We ran PBE on rock-salt scandium antimonide and found that its cell volume per atom is 26 Å³ per atom. Experiment gives it a volume of 24.87 Å³/atom (diffraction).
When CaLiCl₃ in C2/c, no. 15 is calculated with r2SCAN, the formation enthalpy is -2.5 eV/atom.
We ran r2SCAN+rVV10 on Bi₃In₄Cs in P4/mmm, no. 123 and found that its cell volume per atom is 35 Å³ per atom.
We ran r2SCAN on PbTiS3 in P21/c and found that its formation enthalpy is -1.2 eV/atom.
When Si: silicon with 2 B added and 3 Si removed, structure 0bf997 is calculated with PBEsol, the ΔE vs. initial structure is -0.26 eV.
When TaRu₂Nb in Fm3̄m, no. 225 is calculated with PBEsol, the density is 12.78 g/cc, the average nearest-neighbor distance is 2.718 Å, the lattice parameter a is 6.277 Å and the mean Ta-site bond distance (CN = 8) is 2.718 Å.
We ran optB86b-vdW on BaSnP in P4/nmm and found that its cell volume per atom is 32 Å³ per atom.
When B1 barium selenide ((001) in-plane biaxial strain of -1.5%) is calculated with PBE0@PBE, the calculated VBM–CBM gap is 3.3 eV. As measured, unstrained BaSe (NaCl type, Fm-3m) has a band gap of 3.42 eV (single crystal, 2 K, indirect, X conduction band to Gamma valence band).